Computed values

Task: estimate the SevenNet-0 (machine-learned potential) result for AgCuTi2 (P3m1).
Answer: lowest q = 0 optical phonon frequency ν<sub>opt</sub> (minus sign if imaginary) 66.91 cm^-1

Task: estimate the BEEF-vdW result for YNiIn (No. 189).
Answer: calculated density 7.02 g/cc and DOS(E<sub>F</sub>) 0.88 per eV per atom

Task: estimate the r2SCAN result for AlBN<sub>2</sub> (No. 115) ((110) plane strained biaxially by +2%, remaining dimensions unchanged).
Answer: CBM effective mass 0.40 m_0

Q: What does r2SCAN give for NiCuRu (P3m1)?
A: The ⟨ρλ⟩ (orientational average) is 6.199 10⁻¹⁶ Ω m², the basal-plane ρλ is 5.380 10⁻¹⁶ Ω m², the ρ<sub>0λ</sub> along c is 8.916 10⁻¹⁶ Ω m², the VRH Poisson's ratio is 0.311, the longitudinal acoustic velocity (polycrystalline average) is 5.909 km s⁻¹ and the speed of sound (shear waves, polycrystal) is 3.095 km s⁻¹.

Q: What does a calculation of effective masses (r²SCAN on HSE06's structure, without spin-orbit coupling) give for Ca<sub>6</sub>Ge<sub>2</sub>Se<sub>3</sub>S<sub>5</sub> (No. 8)?
A: The mean hole effective mass m<sub>h</sub>* is 0.24 m_0, the m*<sub>DOS</sub>,e is 0.34 m_0, the minimum directional electron effective mass is 0.18 m_0, the effective electron mass m<sub>n</sub>* in the direction of largest mass is 1.01 m_0, the energy separation to the next conduction band at the CBM is 0.10 eV and the DOS effective mass m<sub>d</sub>* for holes is 0.22 m_0.

Experiment gives LiPdAl2 (Fm-3m) a = 6.046 Å (diffraction).
Task: estimate the PBEsol result for LiPdAl<sub>2</sub> (No. 225).
Answer: lattice parameter along the a axis 6.048 Å, calculated density 5.024 g/cc and average nearest-neighbour interatomic distance 2.619 Å

Task: estimate the LAK result for Mg<sub>2</sub>Pt<sub>2</sub>TlHgSi<sub>2</sub> (No. 156) (superlattice, 1/1 stacking).
Answer: near-Fermi-level density of states (DOS, window half-width ≈ 0.4 eV) 0.289 states/eV per atom

Task: estimate the r2SCAN result for LuAgSn (No. 189).
Answer: calculated density 9.87 g/cc, formation energy with respect to competing phases 15 meV atom⁻¹, cohesive energy 4.02 eV per atom and DOS(E<sub>F</sub>) 0.13 per eV per atom

Task: estimate the r²SCAN+rVV10 result for HgB<sub>3</sub>O<sub>5</sub> (No. 2).
Answer: calculated density 5.03 g/cc and cohesive energy 5.94 eV per atom

Task: estimate the HSE06 result for RbK2(SeO3)F (Cm).
Answer: computed band-gap energy 6.08 eV

Q: What does r²SCANh give for Ag<sub>3</sub>CuS<sub>2</sub> (No. 12)?
A: The magnetic moment per atom is 0.00 μB per atom.

Q: What does r2SCAN give for ScMgPd<sub>3</sub> (No. 107)?
A: The calculated density is 7.86 g/cc, the formation energy with respect to competing phases is 105 meV atom⁻¹, the cohesive energy is 4.35 eV per atom and the DOS(E<sub>F</sub>) is 0.41 per eV per atom.